compound; symmetry; case; theory; remark; result; lab value
W2Re; Cmmm, #65; -; r2SCAN; -; cell volume per atom 16 A^3/atom; -
C18H12N6O4Zn; C2; -; r2SCAN; signs depend on the cell's orientation; "nonlinear optical coefficient d23 -1.24 pm/V; nonlinear optical coefficient d22 -0.56 pm/V; nonlinear optical coefficient d14 0.38 pm/V; nonlinear optical coefficient d16 -0.10 pm/V"; -
Sc3Ni2Zn3; Cmcm, #63; -; r2SCAN; -; enthalpy of formation -0.4 eV/atom; -
ordered Zn0.2Hg0.8S0.2Se0.2Te0.6; Cm, #8; -; PBEsol; -; lowest ω_opt(Γ) (< 0 if imaginary) 16.01 1/cm; -
single-layer MoSi2N4 in contact with Re(10-10); -; -; r2SCAN+rVV10 with HSE06 band edges; this method failed a lab check: a barrier's change between two contacts, against spectra; "E_c − E_F at the interface 0.267 eV; E_F − E_v at the interface 2.11 eV"; -
ordered SrTe0.5S0.5; R-3m, #166; -; r2SCAN with spin–orbit coupling; -; "thermopower S (undoped, a direction, 900 K) -295 μV K⁻¹; undoped c-axis Seebeck coefficient at 900 K -829 μV K⁻¹"; -
C4H6AgN3; I-42d, #122; hydrogen-site vacancy (V_H), 16e site (0.06, 0.62, 0.63); r2SCAN+rVV10 with HSE06 band edges; -; "zero-phonon line (ZPL) for hole capture at q = -1 2.75 eV; d_FC (hole capture, initial charge state -1) 0.34 eV; average phonon energy ⟨ħω⟩ for hole trapping at a defect of charge -1 109 meV; classical NMP hole-capture barrier (initial charge state -1) 4.25 eV; vertical emission energy for radiative hole capture by the -1 state 2.41 eV; luminescence band width at 300 K for capture of a hole by the defect with charge -1 0.46 eV"; -
Hf4ZrIn; C2/m; -; r2SCAN; -; "450 nm reflectance 50 %; 550 nm reflectance 55 %; 633 nm reflectance 57 %; 650 nm reflectance 57 %"; -
ordered LiSn0.5Ge0.5Te2; Cm, #8; -; PBE0; -; calculated E_g 1.8 eV; -
Sc2MoGa5; I4mm, #107; -; r2SCAN; -; "average Bader charge of Sc 1.43 e; average Bader charge of Mo -0.05 e; average Bader charge of Ga -0.56 e"; -
(201) Sb2Se3 surface; C2/m, #12; Se-terminated, with Se and Sb beneath, from the bulk band edges; r2SCAN+rVV10; -; CBM depth below vacuum 4.7 eV; Sb2Se3 (Pnma): surface electron affinity = 4.15 eV
V2AlC on GaN(000-1); -; -; r2SCAN with HSE06 band edges; this method failed its lab check; "E_c − E_F at the interface -0.04 eV; E_F − E_v at the interface 3.20 eV"; -
BaMgP2O7; P21/c; electrons; r2SCAN with spin–orbit coupling; -; "Seebeck coefficient at 600 K and a carrier concentration of 1e+18 cm⁻³ -500 μV K⁻¹; Seebeck coefficient at 600 K and a carrier concentration of 1e+19 cm⁻³ -304 μV K⁻¹; Seebeck coefficient at 600 K and a carrier concentration of 1e+20 cm⁻³ -130 μV K⁻¹"; -
EuIn4; -; (110)-oriented slab, ~9 Å thick, outermost In replaced by Tl; HISS; doubtful; electron spin polarization in an energy window around E_F -0.39 %; -
Fe3CoB2; Fmm2, #42; -; SCAN; doubtful: it includes the strain energy of another functional's geometry; ΔH_mix relative to Fe2B (I4/mcm) and Co2B (I4/mcm) -6.602 meV atom⁻¹; -
Tl4La3InS8; R-3m, #166; -; r2SCAN+rVV10; -; "mean Tl Bader volume 30.8 Å^3; mean La Bader volume 21.1 Å^3; mean In Bader volume 16.5 Å^3; mean S Bader volume 30.0 Å^3"; -
TaVMn; Cmcm, #63; neutral tantalum-site vacancy (v_Ta), Ta-rich conditions; r2SCAN; ends as Mn on Ta's site beside a vacancy of Mn; formation energy before relaxation 4.76 eV; -
Zn2FeTeO6; P1, #1; -; r2SCAN+U; -; enthalpy of formation -1.5 eV/atom; -
CaCoGe3; I4mm; -; r2SCAN; -; "interband ε_2 at 0.5 eV 53; interband ε_2 at 0.75 eV 33; interband ε_2 at 1 eV 47; interband ε_2 at 1.25 eV 53; interband ε_2 at 1.5 eV 23; interband ε_2 at 2 eV 21"; -
crystalline Ag on amorphous HfO2; -; -; r2SCAN; "a learned potential made the glass; this method failed its lab check"; gate electrode EWF 4.281 eV; -
HfMo2N2; Immm, #71; -; PBEsol; -; "electronic DOS in a window of about ±0.2 eV centered on the Fermi energy 0.470 states/eV per atom; ħω_p (directional average) 4.649 eV; mean ρ_0 × λ over crystal directions 10.70 10⁻¹⁶ Ω m²"; -
CaY2BeO5; Pna21; (210) surface; r2SCAN; -; surface formation energy 1.4 J m⁻²; -
matlockite-type PbFBr; -; -; HSE06; -; cell volume per atom 23 A^3/atom; volume = 22.10 Å³/atom (diffraction)
(01-12) ilmenite-type MnGeO3 surface; R-3, #148; O-terminated, with O and Mn beneath, from the bulk band edges; r2SCAN+U; -; E_vac − E_VBM 5.8 eV; -
CoNiGeSi3; R3m, #160; uniaxial strain ε = +0.8% along [0001]; r2SCAN; -; average transverse strain -0.185 %; -
SrCaPtGa; Amm2, #38; -; r2SCAN; -; "magnitude of C_Q(Ca) 1.20 MHz; highest-frequency Ca NQR line 0.258 MHz; electric field gradient (EFG) V_zz at gallium nuclei 7.07 ×10²¹ V/m²; asymmetry parameter of the electric field gradient at Ga 0.49; magnitude of C_Q(Ga) 29.2 MHz; highest-frequency Ga NQR line 15.2 MHz"; -
LiLa2FeO6; R-3, #148; (11-20)-plane biaxial strain: -3%, cell clamped out of plane; HSEsol; not the ground state; calculated E_g 2.3 eV; -
ordered PtAl0.25Ga0.75; Im-3m, #229; -; HSE06; -; enthalpy of formation -0.7 eV/atom; -
MgZn14Ga; Amm2, #38; -; r2SCAN; -; "hyperbolic spectral bandwidth Δ(ħω) 0.00 eV; avg. Im ε_inter for λ from 800 to 2500 nm 53"; -
CsSr2OsO5; Immm; -; r2SCAN; -; "magnitude of C_Q(Sr) 23.0 MHz; highest-frequency Sr NQR line 3.75 MHz"; -
La2Mg2Al15; R-3m, #166; -; r2SCAN; -; "interband ε_2 at 0.5 eV 185; interband ε_2 at 0.75 eV 112; interband ε_2 at 1 eV 69; interband ε_2 at 1.25 eV 59; interband ε_2 at 1.5 eV 48; interband ε_2 at 2 eV 29"; -
MgIn4SnS8; R3m; -; r2SCAN; -; "mean Mg Bader volume 6.8 Å^3; mean In Bader volume 16.7 Å^3; mean Sn Bader volume 19.9 Å^3; mean S Bader volume 29.9 Å^3"; -